Computed values

La2Rh4PdSb3 (P-4m2) by r2SCAN => shortest Rh–Sb bond length 2.54 Å, shortest Rh–Pd bond length 2.69 Å, shortest La–Rh bond length 3.22 Å
nalipoite (Li2NaPO4) by r2SCAN => r.m.s. amplitude of vibration of sodium parallel to the a axis at 298 K 0.145 Å, rms displacement u_rms of Na along [010] at T = 298 K 0.091 Å, rms displacement of Na along c at 298 K 0.136 Å, r.m.s. amplitude of vibration of lithium parallel to the a axis at 298 K 0.111 Å, rms displacement u_rms of Li along [010] at T = 298 K 0.103 Å, rms displacement of Li along c at 298 K 0.107 Å
HgFrF3 (Pm-3m) by r2SCAN => convex hull distance ΔE_hull 0.0 meV/atom, ρ 8.12 g/cm^3, formation energy per atom including spin-orbit coupling -2.159 eV per atom
Pb3SrS4 (R-3m) by HSE06 => theoretical E_gap 1.43 eV
Tb(OH)2Br (P21/m) by HSE06 (remark: 4f levels left out) => theoretical E_gap 5.21 eV
C5H6ClCrNO3 (Cc) by r2SCAN+rVV10 => main component Vzz of the EFG tensor at N 1.76 ×10²¹ V/m², EFG asymmetry parameter η at the N site 0.08, magnitude of CQ(N) 0.870 MHz, highest-frequency N NQR line 0.670 MHz, main component Vzz of the EFG tensor at Cr 6.19 ×10²¹ V/m², EFG asymmetry parameter η at the Cr site 0.12
CeTlTeS (R3m) by HSE06 => theoretical E_gap 1.95 eV
V6O (P-31m) by SCAN (remark: doubtful: it includes the strain energy of another functional's geometry) => formation energy -0.50 eV per atom
Ga4Pt2Ba3 (C2/m) by r2SCAN => average volume of barium atoms by Bader partitioning 28.2 Å^3, average volume of platinum atoms by Bader partitioning 30.3 Å^3, average volume of gallium atoms by Bader partitioning 23.3 Å^3
LuFCl2 (C2/c) by SevenNet-0 (machine-learned potential) => bulk modulus B 60 GPa
PbSn2Si (I-42d), +2% uniaxial strain along [110] by MACE-MPA-0 (machine-learned potential) => lowest zone-center optical phonon frequency (negative if imaginary) 23.72 cm⁻¹
Zn2Pd6B (Fm-3m) by r2SCAN => formation energy -0.41 eV per atom
CeLi3Sb2 (P-3m1), at 300 K by r2SCAN => κL 4.8 W/(m·K), lattice thermal conductivity κ_pure of isotopically pure material 4.8 W/(m·K), lattice thermal conductivity at a grain size of 100 nm 3.1 W/(m·K), lattice thermal diffusivity 2.9 mm²/s, CV 1.65 MJ/(m³ K), specific-heat-weighted anharmonic phonon linewidth in percent of frequency 2.3
NbPd3(001) (I4/mmm)/PbBrF(001) (P4/nmm) by r2SCAN+rVV10 with HSE06 band edges (remark: this method failed a lab check: a barrier's change between two metals on one substrate) => Schottky barrier height for electrons -0.0277 eV, Schottky barrier height for holes 3.29 eV
Mg5GaSn (P4/mmm) by r2SCAN => unscreened Drude plasma energy 4.73 eV, minimum unscreened ħω_p over polarizations 4.60 eV, ħω of the lowest plasmon 12.19 eV, solar absorptance αs (opaque) 36 %, luminous transmittance of a 10 nm thick film 8 %, hyperbolic spectral bandwidth Δ(ħω) 0.00 eV
SrAg2V4O12 (P4/nbm) by r2SCAN => ε∞ 4.49, lattice contribution to the static dielectric constant 4.25, index of refraction (n) 2.12, linear birefringence 0.014, below-gap reflectance 0.129, high-frequency polarizability α∞ 35.5 Å³ per formula unit
VTaO5 (Pnma), V 2p level, reference: vanadium, in space group 229 by r2SCAN => core-level binding energy referenced to the VBM 514.58 eV, chemical shift of the core level 2.48 eV, initial-state contribution to the core-level shift 0.60 eV, final-state contribution to the CLS 1.89 eV
MnTlLi2Br6 (R-3) by r2SCAN+U+rVV10 => mh (∥ ab) 3.3 m0
AgTc2Ti3 (P4/mmm) by r2SCAN => ε1 at 633 nm 11, imaginary dielectric function ε2(633 nm) 25
Ag2RhTi (I4/mmm), at 3 GPa by r2SCAN (remark: doubtful) => lowest zone-center optical phonon frequency (negative if imaginary) 64.23 cm⁻¹
cubic ZnS, (V_{Zn} + H_{i}) complex by HSE06 => metastable ε(0/−) − Ev 0.40 eV, metastable Ec − ε(0/−) 2.98 eV
Pd14MgSc (P4/mmm) by r2SCAN => small-sphere absorption in water over the 400–700 nm range 16 μm²/μm³, small-sphere absorption in water over the 700–1350 nm range 3.8 μm²/μm³
Mo3CsI3Cl4 (P-31c) by r2SCAN+U+rVV10 => single-crystal elastic constant C11 20.3 GPa, single-crystal elastic constant C12 7.3 GPa, single-crystal elastic constant C13 9.5 GPa, single-crystal elastic constant C33 16.3 GPa, single-crystal elastic constant C44 7.8 GPa, single-crystal elastic constant C15 2.7 GPa
Fe2InIrO6 (P-3m1) by r2SCAN => magnetisation with non-collinear order allowed 0.00 T, net magnetic moment per magnetic atom with unconstrained spin directions 0.00 Bohr magnetons
HgCu2GeTeS3 (Cm) by r2SCAN shifted to the HSE06 gap => static refractive index n(0) 3.17, ε∞ 10.1, index of refraction at 589 nm 3.40, birefringence Δn at long wavelengths 0.154, birefringence Δn at 589 nm 0.479, photon energy at which the direct absorption coefficient reaches 1 μm⁻¹ 0.88 eV
Cd2Ba5Sb5F (Cmcm), 121Sb Mössbauer effect by r2SCAN+rVV10 => ⟨δ⟩ relative to InSb 0.65 mm/s
NaSi (C2/c), N_{Si}, site 8f at 0.06 0.2 0.69 by r2SCAN with HSE06 band edges => ZPL position for hole capture by a center of charge -1 1.05 eV, relaxation energy E_rel (hole capture, initial charge -1) 0.32 eV, mean phonon energy ħω for hole capture at q = -1 30 meV, classical activation barrier to radiationless hole capture at a centre of charge -1 0.43 eV, emission peak energy for radiative hole capture in charge state -1 0.73 eV, 300 K emission peak width (FWHM) for capture of a VBM hole by the -1 charge state 0.32 eV
L12 Pd3Lu by PBE => average volume per atom 17.1 Å3/atom [measured: volume 16.35 Å³/atom (diffraction)]
Mn2CaNAs (Cmcm) by HSE06 (remark: not the ground state) => theoretical E_gap 0.00 eV
MoReB2 (I-4m2), 1 + 1 superlattice by PBEsol+DMFT => highest long-lived on-site d-electron moment in the paramagnetic (PM) phase 0.051 Bohr magnetons, max. d-shell μ_inst 1.714 Bohr magnetons, m*/m_band 1.033
CaLi2O2 (P-3m1) by HSE06 => formation energy -2.31 eV per atom
ordered GeTe0.5Se0.5 (Pmc2_1) by r2SCAN+rVV10 => bandgap pressure coefficient αP 5.1 meV/GPa, theoretical slope of Eg versus the natural logarithm of volume -0.16 eV, B 30.9 GPa [measured: GeTe0.5Se0.5 (alloy, R3m): bulk modulus 43 GPa (synchrotron powder XRD in a diamond anvil cell)]